When the (10-14) surface of hexagonal ZrPt3Al2 (P63/mmc, hexagonal) (Al-terminated, with Pt beneath) is calculated with r2SCAN meta-GGA, the surface energy γ is 1.83 J m-2.

We ran r2SCAN+U on tetragonal Ra2UTiO6 (I4/mmm, tetragonal) and found that its VB1–VB2 splitting in the spin channel of the VBM is 1.19 eV.

We ran optPBE-vdW on orthorhombic PdSi and found that its N(E) within ~0.2 eV of EF is 0.258 states/eV per atom.

When orthorhombic SrTeSe2 (Cmc21, orthorhombic) is calculated with r2SCAN+rVV10 shifted to the HSE06 gap, the RI at 589 nm (along a) is 3.79, the b-axis refractive index at 589 nm is 2.87 and the refractive index along the c axis at 589 nm is 3.09.

We ran r2SCAN+rVV10 on tetragonal LiNpSb2 (P4/nmm, tetragonal) and found that its density ρ is 8.11 g/cm3, its energy above the lowest-energy combination of other phases is -17 meV/atom, its E_coh per atom is 3.81 eV per atom and its density of states at the Fermi energy is 0.23 per eV per atom.

We ran r2SCAN meta-GGA on orthorhombic Ti4Mo3Zn (Pmmm, orthorhombic) and found that its imaginary dielectric function ε2 (interband only) at 0.5 eV is 100, its imaginary dielectric function ε2 (interband only) at 0.75 eV is 75, its imaginary dielectric function ε2 (interband only) at 1 eV is 54, its imaginary dielectric function ε2 (interband only) at 1.25 eV is 32, its imaginary dielectric function ε2 (interband only) at 1.5 eV is 25 and its imaginary dielectric function ε2 (interband only) at 2 eV is 26.

When orthorhombic RhSn2 (Cmce, orthorhombic) (uniaxially strained by +1% along [100]) is calculated with DFT-LDA (remark: doubtful: the average over energy may be far from the value at the Fermi level itself, and can even change the other way), the N(E) within ~0.4 eV of EF is 0.385 states/eV per atom.

We ran PET-OMAD-S (machine-learned potential) on CaY3Ga8 (R3m) and found that its c44 is 50.01 GPa, its Poisson's ratio (Hill) is 0.213, its longitudinal sound velocity vl (polycrystalline) is 4.604 km/s, its vt (polycrystal) is 2.781 km/s and its elastic Debye temperature θD is 341.8 K.

When a nickel-for-aluminum substitution in tetragonal AgHg2AlTe4 (I-42m, tetragonal) (at the defect's most favorable μ limit) is calculated with r2SCAN+rVV10 with HSE06 band edges, the formation energy in the +3 charge state with the Fermi level at the valence band maximum is 1.39 eV, the formation energy in the +2 charge state with the Fermi level at the valence band maximum is 1.16 eV, the formation energy in the +1 charge state with the Fermi level at the valence band maximum is 0.82 eV, the formation energy in the 0 charge state with the Fermi level at the valence band maximum is 0.94 eV, the formation energy in the -1 charge state with the Fermi level at the valence band maximum is 1.38 eV and the formation energy in the -2 charge state with the Fermi level at the valence band maximum is 2.57 eV.

When Fm-3m NdN(100) on I4/m Ba2CaWO6(001) is calculated with r2SCAN+rVV10, the work of separation is 1.24 J m-2, the shortest distance across the interface is 1.99 angstrom and the potential step due to the interface dipole is -0.78 eV.

When rhombohedral Rb2Zr3OF12 (R-3m, rhombohedral) is calculated with r2SCAN meta-GGA, the frequency of the most intense IR-active phonon is 470 cm-1, the band strength A of the most intense IR absorption is 1392 km/mol, the combined IR intensity of all vibrational modes is 6817 km/mol and the wavenumber of the highest-lying longitudinal polar phonon is 679 cm-1.

When cubic Ta4Fe2N (Fd-3m, cubic) is calculated with r2SCAN meta-GGA, the shortest Ta–N bond length is 2.17 angstrom and the shortest Ta–Fe bond length is 2.51 angstrom.

We ran r2SCAN meta-GGA on the (100) surface of tetragonal VMnGa (I4mm, tetragonal) (11.8 Å thick) (remark: doubtful) and found that its surface energy γ is 0.54 J m-2.

When tetragonal SrNiAuSn2 (P4/nmm, tetragonal) is calculated with r2SCAN meta-GGA, the spectral reflectance R(λ) at 450 nm is 44 %, the spectral reflectance R(λ) at 550 nm is 58 %, the spectral reflectance R(λ) at 633 nm is 64 % and the spectral reflectance R(λ) at 650 nm is 64 %.

We ran r2SCAN+D3 on IrSn2 (Fm-3m) and found that its cell parameter a is 6.339 angstrom. In experiments on it, a = 6.34 Å (fluorite, 298 K).

When tetragonal FeMoO4 (I41md, tetragonal) is calculated with r2SCAN+U, the E_f is -1.83 eV per atom. In the lab, FeMoO4 (C2/m) shows a formation enthalpy of -1060 kJ/mol (298 K, Kubaschewski's thermochemical tables).